When rhombohedral NaBiO$_3$ (0001)/tetragonal ScPO$_4$ (110) is calculated with r²SCAN+rVV10, the work of separation (WoS) is 0.54 J/m², the shortest nearest-neighbour distance across the interface is 2.29 angstrom and the interface dipole is -0.96 eV.
We ran r2SCAN on NaYAs$_2$O$_7$ in No. 5 and found that its electron effective mass at 4° from [10−1] is 0.44 m_0, its electron effective mass at 25° from [101] is 0.56 m_0 and its effective electron mass in the b direction is 0.62 m_0.
When BeGaAlSiN$_4$ in No. 7 is calculated with r2SCAN, the shear elastic modulus is 148 GPa and the Young modulus is 362 GPa.
When LaYIn in No. 194 is calculated with r2SCAN, the number of 5s electrons per indium atom in filled states is 1.2, the occupied In 5s band centre relative to E$_F$ is -5.33 eV, the number of 5p electrons per indium atom in filled states is 2.4 and the occupied In 5p band centre relative to E$_F$ is -1.27 eV.
When Mg$_2$Zn$_2$Ga$_7$ in No. 12 is calculated with r2SCAN, the plasma energy ħω_p is 6.45 eV, the rms Fermi velocity ⟨v_F²⟩^(1/2) is 9.85 ×10⁵ m/s, the interconnect figure of merit ρλ is 12.6 ×10⁻¹⁶ Ω m², the minimum plasma frequency is 5.38 eV, the highest plasma frequency ω$_p$ in any direction is 6.94 eV and the ρ × λ (best axis) is 11.3 ×10⁻¹⁶ Ω m².
When ordered PbZr$_{0.75}$Ti$_{0.25}$O$_3$ in No. 8 is calculated with r2SCAN (remark: signs depend on the cell's orientation), the piezoelectric matrix element d$_{11}$ (strain-charge form) is 43.9 pC/N, the piezoelectric matrix element d$_{12}$ (strain-charge form) is 15.8 pC/N, the piezoelectric matrix element d$_{13}$ (strain-charge form) is -51.8 pC/N, the piezoelectric matrix element d$_{15}$ (strain-charge form) is 15.0 pC/N, the piezoelectric matrix element d$_{24}$ (strain-charge form) is -75.9 pC/N and the piezoelectric matrix element d$_{26}$ (strain-charge form) is 152 pC/N.
When a vacant Se site ($\mathrm{Va_{Se}}$) in Sb$_4$(P$_2$Se$_6$)$_3$ in No. 14 (site 4e at 0.13 0.15 0.06) is calculated with r²SCAN+rVV10 with HSE06 band edges, the zero-phonon line for electron capture in charge state +2 is 1.57 eV, the relaxation energy for electron capture in charge state +2 is 0.99 eV, the average phonon energy for electron capture in charge state +2 is 19 meV, the lower bound on the Huang–Rhys factor S for electron capture in charge state +2 is 51.4, the classical activation energy for non-radiative electron capture by a centre of charge +2 is 0.09 eV and the emission peak energy for radiative electron capture in charge state +2 is 0.58 eV.
When YFe2GeSi in I4mm is calculated with r2SCAN, the magnetization M is 1.03 μ_B/atom.
We ran r2SCAN on LaCoAl$_5$ in No. 123 (remark: without LO-TO splitting) and found that its highest Γ-point phonon frequency is 390 cm-1.
When Sc4Ta2Ga3N3 in C2/c is calculated with r2SCAN, the Sc-3d N(E$_F$) per eV per Sc atom is 0.29, the Ta-5d N(E$_F$) per eV per Ta atom is 0.41, the Ga-4s N(E$_F$) per eV per Ga atom is 0.021, the Ga-4p N(E$_F$) per eV per Ga atom is 0.17 and the N-2p N(E$_F$) per eV per N atom is 0.039.
When the Ti$_7$Ta$_2$O$_7$N$_2$(320) surface in No. 38 is calculated with r2SCAN, the surface formation energy is 1.96 J/m².
We ran DD-RSH-CAM on CdPbF6 in R-3 (+3% biaxial strain in the (0001) plane) and found that its theoretical bandgap is 7.58 eV.
In the lab, CaSnO3 (Pnma) shows a thermal conductivity of 0.03 W/(cm K) (ceramic, 337.4 K, sample density 5.08 g/cm3, water absorption 0.57%, longitudinal heat flow). When CaSnO3 in Cmcm is calculated with r2SCAN, the wavenumber of the lowest-lying optical phonon at the Brillouin zone centre (negative if imaginary) is 90.30 cm-1, the κ$_l$,avg (300 K) is 13.00 W m⁻¹ K⁻¹ and the directionally averaged lattice thermal conductivity at room temperature without isotope scattering is 13.26 W m⁻¹ K⁻¹.
When ordered Sn$_2$Se$_{2.5}$S$_{0.5}$ in No. 10 is calculated with HSE12s (remark: doubtful: it includes the strain energy of another functional's geometry), the Sn$_2$Se$_3$–Sn$_2$S$_3$ mixing energy (R-3m endmembers as reference) is 2.033 meV/atom.
Experimentally, unstrained RbBe2F5 (phase not stated) has a refractive index of 1.332 (mean index). When RbBe$_2$F$_5$ in No. 5 (+4.5% shear strain between [010] and [100]) is calculated with HSE06+BSE, the E$_B$ of the lowest-lying direct exciton is 1.952 eV, the spectral position of the lowest-energy bright exciton is 7.660 eV and the refractive index at 589 nm including excitonic effects is 1.425.
When conduction electrons in NaCl-type BaSe is calculated with HSE06 + spin-orbit coupling, the thermoelectric power (TEP) at 900 K with doping of 1e+18 per cubic centimetre is -637 μV K⁻¹, the thermoelectric power (TEP) at 900 K with doping of 1e+19 per cubic centimetre is -439 μV K⁻¹, the thermoelectric power (TEP) at 900 K with doping of 1e+20 per cubic centimetre is -246 μV K⁻¹ and the thermoelectric power (TEP) at 900 K with doping of 1e+21 per cubic centimetre is -87 μV K⁻¹.
We ran r2SCAN on La4RuIn12 in Im-3m and found that its Im ε$_{inter}$ at ħω = 0.5 eV is 91, its Im ε$_{inter}$ at ħω = 0.75 eV is 42, its Im ε$_{inter}$ at ħω = 1 eV is 48, its Im ε$_{inter}$ at ħω = 1.25 eV is 30, its Im ε$_{inter}$ at ħω = 1.5 eV is 27 and its Im ε$_{inter}$ at ħω = 2 eV is 25.
We ran r²SCAN+rVV10 on K$_2$USnTe$_4$ in No. 10 and found that its VBM-referenced center of mass of the occupied Sn 5s partial DOS is -5.47 eV, its number of 5p electrons per tin atom in filled states is 1.8, its number of 5s electrons per tellurium atom in filled states is 1.7, its VBM-referenced center of mass of the occupied Te 5s partial DOS is -10.51 eV, its number of 5p electrons per tellurium atom in filled states is 4.6 and its VBM-referenced center of mass of the occupied Te 5p partial DOS is -1.99 eV.
When C17H11N5O2 in P-1 is calculated with r²SCAN+rVV10, the m*$_{DOS}$ (electrons) is 4.4 m_0, the 300 K effective density of conduction-band states N$_C$ is 2.3e+20 per cm³, the energy separation to the next conduction band is 0.18 eV, the effective mass of a hole (m*$_h$) is 1.5 m_0, the hole DOS mass m$_{dh}$ is 4.5 m_0 and the valence-band effective DOS at room temperature is 2.4e+20 per cm³.
In the lab, ZnS (P63mc) shows a volume of 19.81 Å³/atom (diffraction). When hexagonal ZnS is calculated with PBEsol, the volume per atom is 19.2 Å^3/atom.
When Bi$_4$CuRh$_4$SnIr$_3$Te$_3$Se$_8$ in No. 146 (temperature: 300) is calculated with Boltzmann equation in PET-MAD, on a structure that the potential relaxed and DFT didn't, the fractional contribution of the wave-like channel to κ$_{ph}$ at room temperature from the BTE using a machine-learning potential (MLP) is 7.42 %, the four-phonon scattering fraction for heat-carrying phonons at room temperature (BTE, MLIP) is 10.7 %, the Λ at κ$_{cum}$/κ$_L$ = 0.5 (MLP-based phonon BTE, 300 K) is 64.9 nm, the 300 K lattice thermal conductivity (LTC) along a from the Peierls–Boltzmann equation using a machine-learned potential is 2.12 W m⁻¹ K⁻¹, the lattice contribution to the thermal conductivity along b at room temperature (Boltzmann transport, ML interatomic potential) is 2.12 W m⁻¹ K⁻¹ and the lattice contribution to the c-axis thermal conductivity at room temperature from Boltzmann transport theory with a machine learning potential (MLP) is 2.72 W m⁻¹ K⁻¹.
When La$_3$AsS$_3$ in No. 11 (-1.6% uniaxial strain along [001]) is calculated with WC, the theoretical bandgap is 0.17 eV.
We ran SCAN on RbSe in P-6m2 and found that its theoretical minimum direct band gap is 1.548 eV.
We ran r2SCAN on Cu$_4$Au$_3$Al in No. 71 and found that its bulk modulus K is 156 GPa.
When NaInHfCl$_6$ in No. 163 is calculated with r²SCAN+rVV10, the principal EFG component V$_{zz}$ at the Na site is 0.21 ×10²¹ V/m², the electric field gradient asymmetry η at the sodium nucleus is 0.00, the magnitude of the Na quadrupole coupling constant is 0.524 MHz, the highest ν$_{NQR}$(Na) is 0.262 MHz, the principal EFG component V$_{zz}$ at the In site is 0.111 ×10²¹ V/m² and the electric field gradient asymmetry η at the indium nucleus is 0.00.
We ran r²SCAN with HSE06 band edges on a Cl substitutional on O ($\mathrm{Cl_{O}}$) in alpha-Zn$_2$V$_2$O$_7$ in No. 15 (site 8f at 0.22 0.42 0.11) and found that its (+1/0) CTL above the VBM is 2.35 eV and its (+1/0) CTL below the CBM is 1.68 eV.
When tetragonal CuInSe$_2$ (110) with an orthorhombic Bi$_2$S$_3$ (100) overlayer is calculated with r²SCAN+rVV10 with HSE06 band edges, the valence band lineup (film measured from the substrate) is -1.30 eV and the conduction band lineup (film measured from the substrate) is -0.415 eV.
When ordered inverse spinel Mg$_2$SnO$_4$ in No. 91 is calculated with a hybrid's calculation of manganese's light (HSE06 ΔSCF on r²SCAN+U's structure, scaled to measurement), the Mn²⁺ photoluminescence (PL) energy is 2.41 eV.
We ran HSE06+BSE on Ba3Hf2SnO9 in P-3m1 (on the lattice of Ba3Ti2SnO9) and found that its E$_B$ of the lowest-lying direct exciton is 0.667 eV, its spectral position of the lowest-energy bright exciton is 5.830 eV and its refractive index at 589 nm including excitonic effects is 2.157.
We ran r2SCAN on the Nb$_3$SnC(001) surface in No. 63 and found that its surface formation energy is 2.07 J/m².
When Se vacancy in příbramite (CuSbSe2) in Pnma (site 4c at 0.12 0.25 0.32) is calculated with r²SCAN+rVV10 with HSE06 band edges (remark: further charges may be stable), the ZPL position for hole capture by a center of charge +1 is 0.90 eV, the reorganisation energy λ for hole capture by a centre of charge +1 is 0.23 eV, the mean phonon energy E$_{ph}$ for capture of a hole by the +1 charge state is 7 meV, the S (Huang–Rhys, lower bound) for h⁺ capture at q = +1 is 34.0, the classical barrier height E$_b$ for nonradiative h⁺ capture at q = +1 is 0.50 eV and the luminescence band maximum for radiative capture of a hole by the defect with charge +1 is 0.67 eV.
When Mn$_{14}$FeCo in No. 123 is calculated with r2SCAN, the plasma energy ħω_p is 3.53 eV, the rms Fermi velocity ⟨v_F²⟩^(1/2) is 3.26 ×10⁵ m/s, the interconnect figure of merit ρλ is 13.9 ×10⁻¹⁶ Ω m², the minimum plasma frequency is 3.12 eV, the highest plasma frequency ω$_p$ in any direction is 3.72 eV and the ρ × λ (best axis) is 12.8 ×10⁻¹⁶ Ω m².